{"compound": "monoclinic Y2W2C3", "space_group": "C2/m", "method": "r2SCAN meta-GGA", "electric field gradient (EFG) V_zz at yttrium nuclei [×10²¹ V/m²]": -6.76, "asymmetry parameter of the electric field gradient at Y": 0.15, "electric field gradient (EFG) V_zz at tungsten nuclei [×10²¹ V/m²]": -22.1, "asymmetry parameter of the electric field gradient at W": 0.30}
{"compound": "orthorhombic ScCuHf2N4", "space_group": "Cmcm", "method": "HISS", "calculated smallest direct gap [eV]": 1.752}
{"compound": "Y4AsS3", "space_group": "Pm-3m", "method": "r2SCAN meta-GGA", "imaginary dielectric function ε_2 (interband only) at 3 eV": 2.3, "imaginary dielectric function ε_2 (interband only) at 5 eV": 4.9}
{"compound": "orthorhombic BaPrCuTe3", "space_group": "Cmcm", "method": "r²SCAN+rVV10", "electric field gradient (EFG) V_zz at barium nuclei [×10²¹ V/m²]": -3.56, "asymmetry parameter of the electric field gradient at Ba": 0.64, "Ba quadrupolar coupling constant C_Q (absolute value) [MHz]": 20.3, "highest Ba NQR frequency [MHz]": 10.8, "electric field gradient (EFG) V_zz at copper nuclei [×10²¹ V/m²]": -0.71, "asymmetry parameter of the electric field gradient at Cu": 0.55}
{"compound": "trigonal ScTiSbO6", "space_group": "P-31c", "method": "r2SCAN meta-GGA", "volume [A^3/atom]": 11}
{"compound": "α-gallium(III) oxide", "method": "DFT (PBEsol)", "remark": "without LO-TO splitting", "highest-frequency Γ mode without LO–TO splitting [1/cm]": 669, "experiment": "Ga2O3 (corundum, R-3c): highest zone-centre phonon 686.7 cm⁻¹ (film, Raman scattering)"}
{"compound": "monoclinic silver(II) fluorosulfate (AgS2O6F2)", "space_group": "P21/c", "system": "(100) surface, O termination above SO and, on the other side, O termination above SOF", "method": "r2SCAN meta-GGA", "average surface energy [J m⁻²]": 0.12, "occupied surface-state energy referenced to the valence band top [eV]": 0.17, "average of the principal surface stresses (mean of both faces, tension positive) [N/m]": 0.1}
{"compound": "Rb2UOCl5", "space_group": "I4mm", "method": "r²SCAN+U", "minimum uranium–oxygen bond distance d_min [angstrom]": 1.81, "minimum uranium–chlorine bond distance d_min [angstrom]": 2.57, "minimum rubidium–chlorine bond distance d_min [angstrom]": 3.59}